UMoO6 (P21/c): calculated and measured properties

Formation energy: calculated: r2SCAN+rVV10 -2.678 eV/atom; r²SCAN -2.682 eV/atom | experiment: -1972 kJ/mol, or -2.555 eV per atom (formation enthalpy, at 298 K, by scanning calorimetry of its decomposition)
Volume: calculated: r2SCAN+rVV10 15.56 Å³/atom; r²SCAN 16.63 Å³/atom | experiment: 16.21 Å³/atom (diffraction)